| Formula | Space group | Case | experimental value | Functional | Remark | Result |
|---|---|---|---|---|---|---|
| (111) tetragonal HfZrFe4Si2 surface | P4/mmm | spin-unpolarized | - | PBEsol | - | surface energy γ 2.81 J/m^2 |
| cubic Cs2HgSnCl6 | Fm-3m | - | - | r²SCAN+rVV10 | - | electric field gradient (EFG) V_zz at cesium nuclei 0.00 ×10²¹ V/m²; electric field gradient (EFG) V_zz at mercury nuclei 0.00 ×10²¹ V/m²; electric field gradient (EFG) V_zz at tin nuclei 0.00 ×10²¹ V/m²; electric field gradient (EFG) V_zz at chlorine nuclei 13.2 ×10²¹ V/m²; electric field gradient asymmetry η at the chlorine nucleus 0.00; Cl quadrupolar coupling constant C_Q (absolute value) 26.0 MHz |
| rhombohedral platinic oxide (PtO2) | R-3m | - | - | r²SCAN+rVV10 | - | per-atom electron population of the occupied Pt(5d) states 7.6; Pt 5d-band center vs. VBM (occupied states) -3.85 eV; per-atom electron population of the occupied O(2p) states 4.8; O 2p-band center vs. VBM (occupied states) -4.41 eV |
| amorphous Al61Si39 oxide | - | - | - | r²SCAN+rVV10 | a learned potential made the glass | dielectric constant (electronic part) 2.55; static dielectric constant 6.49 |
| hexagonal La3NiSn | P6_3/mmc | - | - | r2SCAN | - | electric field gradient (EFG) V_zz at lanthanum nuclei 4.17 ×10²¹ V/m²; electric field gradient asymmetry η at the lanthanum nucleus 0.84; La quadrupolar coupling constant C_Q (absolute value) 20.8 MHz; highest nuclear quadrupole resonance frequency of lanthanum 4.12 MHz; electric field gradient (EFG) V_zz at nickel nuclei -1.44 ×10²¹ V/m²; electric field gradient asymmetry η at the nickel nucleus 0.00 |
| hexagonal chromium monoselenide (CrSe) | P6_3/mmc | - | ordered moment 2.9 μB (powder, for Cr, in the basal plane, neutron diffraction) | HSE06 | not the ground state | mean density of states in a window of roughly ±0.2 eV centred on E_F 0.263 states/eV per atom; spin polarization P close to the Fermi level 100 %; max. atomic spin moment m_s 3.926 Bohr magnetons |
| monoclinic potassium thiobenzoate (C7H5KOS) | C2/c | - | - | r²SCAN+rVV10 | - | elastic tensor component C11 30.1 GPa; elastic tensor component C12 10.1 GPa; elastic tensor component C13 8.6 GPa; elastic tensor component C22 21.2 GPa; elastic tensor component C23 10.3 GPa; elastic tensor component C33 26.7 GPa |
| triclinic CaVP2O7 | P-1 | - | - | r²SCAN+U | - | gravimetric heat capacity at constant volume (298 K) 0.678 J g⁻¹ K⁻¹ |
| tetragonal CsSbClF3 | I-42m | - | - | r2SCAN | - | electron DOS effective mass 7.1 m0; conduction-band effective DOS at 300 K 4.7e+20 cm⁻³; energy separation to the next conduction band 0.00 eV; hole effective mass 2.2 m0; hole density-of-states effective mass 4.0 m0; effective DOS N_v (T = 300 K) 2e+20 cm⁻³ |
| monoclinic SrCaMgTeO6 | Cm | - | - | r2SCAN | doubtful | m_h* (harmonic average over directions) 1.830 m0 |
| tetragonal SrRh2B2N | I4/mmm | point defect Ca_Sr, 1 out of 5 | - | LDA | doubtful: it includes the strain energy of another functional's geometry | substitutional energy -0.19 eV |
| orthorhombic YB | Pnma | - | - | r2SCAN | - | G-modulus 51.6 GPa; E 129 GPa; Poisson's ratio ν 0.25; mass per unit volume 4.52 g cm⁻³; B 83.5 GPa; A_U 0.75 |
| tetragonal TaVMo2 | P4/mmm | - | - | r2SCAN | - | density of states at the Fermi level with spin-orbit coupling 0.61 per eV per atom |
| MgGaSb | Pnma | - | - | r2SCAN | - | bulk resistivity times mean free path along the axis where the product is largest 192 ×10⁻¹⁶ Ω m² |
| trigonal Rb2CuNiCl6 | P-3m1 | - | - | MACE-MPA-0 (machine-learned potential) | - | mean atomic volume 26.3 Å^3/atom |
| trigonal La3Ag2Ga | P-3m1 | - | - | r2SCAN | - | density of states at the Fermi level 0.88 per eV per atom |
| monoclinic disilver carbonate | - | - | - | r2SCAN | - | most intense Raman peak 53 cm⁻¹; strongest Raman peak area as % of total spectral area 16; scattering efficiency per unit path length and solid angle of the strongest Raman peak 190 ×10⁻⁹ per cm per sr; Raman efficiency (total) 1200 ×10⁻⁹ per cm per sr; orientationally averaged clamped-ion permittivity 4.23 |
| β1-K2ThF6 | - | CB electrons | - | HSE06 with spin–orbit coupling | - | S (300 K, doping 1e+18 cm⁻³) -504 μV K⁻¹; S (300 K, doping 1e+19 cm⁻³) -308 μV K⁻¹; S (300 K, doping 1e+20 cm⁻³) -133 μV K⁻¹; S (300 K, doping 1e+21 cm⁻³) -26 μV K⁻¹ |
| rhombohedral SrThBr6 | R-3 | under biaxial strain of +2% in the (0001) plane, other dimensions fixed | - | PBEsol | without LO-TO splitting | ω_max(Γ) 185 cm⁻¹ |
| monoclinic Cu2HgSiTeS3 | Cm | - | - | r²SCANh | - | mean atomic volume 21.2 Å^3/atom |
| orthorhombic NbPdAl | Cmcm | - | - | r2SCAN | - | colour parameter L* 77; a* 3; CIELAB b* (+ yellow, − blue) 3; C*_ab 4 |
| MoWCo8Pt2 | Pmn21 | 2 + 2 superlattice | - | r²SCAN+rVV10 | doubtful: it includes the strain energy of another functional's geometry | formation energy -0.02 eV per atom |
| trigonal Ga5AlP4As2 | P3m1 | +2% strain along the [11-20] axis, no transverse cell relaxation | - | PBEsol | - | lowest Γ-point phonon frequency excluding acoustic modes (imaginary reported as negative) 41.39 cm⁻¹ |
| triclinic NiRh2F12 | P-1 | - | - | r²SCAN+U+rVV10 | without LO-TO splitting | ω_max(Γ) 716 cm⁻¹ |